Cs2Si2Te5 (P213), temperature: 300
functional: Boltzmann equation in r2SCAN+rVV10
directionally averaged lattice thermal conductivity κ<sub>L</sub> at 300 K from the r2SCAN phonon BTE: 0.20 W m-1 K-1
worst-direction phonon thermal conductivity k<sub>ph</sub> at 300 K (Boltzmann transport, r2SCAN): 0.20 W m-1 K-1
κ<sub>L</sub> anisotropy (max/min) at 300 K from the r²SCAN phonon BTE: 1.00
mean phonon Γ/ω (r2SCAN+vdW, 300 K): 5.0 %

Al<sub>2</sub>GeO<sub>5</sub> (No. 62), temperature: 300
functional: Boltzmann equation in r2SCAN
directionally averaged lattice thermal conductivity κ<sub>L</sub> at 300 K from the r2SCAN phonon BTE: 9.29 W m-1 K-1
smallest principal value of the lattice thermal conductivity tensor at 300 K calculated with the r²SCAN functional: 6.00 W m-1 K-1
κ<sub>L</sub> anisotropy (max/min) at 300 K from the r²SCAN phonon BTE: 2.31
average relative linewidth ⟨Γ/ω⟩ at 300 K from the r2SCAN phonon Boltzmann equation: 1.55 %
ratio of coherence conductivity κ<sub>c</sub> to total lattice thermal conductivity κ<sub>L</sub> at 300 K (BTE with the r2SCAN functional): 7.05 %

BaSe<sub>3</sub> (No. 113), temperature: 300
functional: Boltzmann equation in r2SCAN+rVV10
directionally averaged lattice thermal conductivity κ<sub>L</sub> at 300 K from the r2SCAN phonon BTE: 1.32 W m-1 K-1
worst-direction phonon thermal conductivity k<sub>ph</sub> at 300 K (Boltzmann transport, r2SCAN): 1.28 W m-1 K-1
κ<sub>L</sub> anisotropy (max/min) at 300 K from the r²SCAN phonon BTE: 1.05
average relative linewidth ⟨Γ/ω⟩ at 300 K from the r2SCAN phonon Boltzmann equation: 2.84 %
ratio of coherence conductivity κ<sub>c</sub> to total lattice thermal conductivity κ<sub>L</sub> at 300 K (BTE with the r2SCAN functional): 7.04 %
expt.: thermal conductivity = 1.07 W/(m K) (polycrystal, 295 K, total thermal conductivity of a semiconductor)

stannite-type Cu<sub>2</sub>HgSiTe<sub>4</sub>, temperature: 300
functional: Boltzmann equation in r2SCAN+rVV10
directionally averaged lattice thermal conductivity κ<sub>L</sub> at 300 K from the r2SCAN phonon BTE: 2.59 W m-1 K-1
worst-direction phonon thermal conductivity k<sub>ph</sub> at 300 K (Boltzmann transport, r2SCAN): 2.14 W m-1 K-1
κ<sub>L</sub> anisotropy (max/min) at 300 K from the r²SCAN phonon BTE: 1.32
average relative linewidth ⟨Γ/ω⟩ at 300 K from the r2SCAN phonon Boltzmann equation: 2.14 %
ratio of coherence conductivity κ<sub>c</sub> to total lattice thermal conductivity κ<sub>L</sub> at 300 K (BTE with the r2SCAN functional): 3.22 %

AgHg<sub>2</sub>AlTe<sub>4</sub> (No. 82), temperature: 300, grain: 20
functional: Boltzmann equation in r2SCAN
directionally averaged lattice thermal conductivity κ<sub>L</sub> at 300 K from the r2SCAN phonon BTE: 0.72 W m-1 K-1
worst-direction phonon thermal conductivity k<sub>ph</sub> at 300 K (Boltzmann transport, r2SCAN): 0.70 W m-1 K-1
κ<sub>L</sub> anisotropy (max/min) at 300 K from the r²SCAN phonon BTE: 1.05
average relative linewidth ⟨Γ/ω⟩ at 300 K from the r2SCAN phonon Boltzmann equation: 6.21 %
ratio of coherence conductivity κ<sub>c</sub> to total lattice thermal conductivity κ<sub>L</sub> at 300 K (BTE with the r2SCAN functional): 11.30 %
r2SCAN orientationally averaged lattice thermal conductivity κ<sub>lat</sub> for 20 nm grains at 300 K: 0.314 W m-1 K-1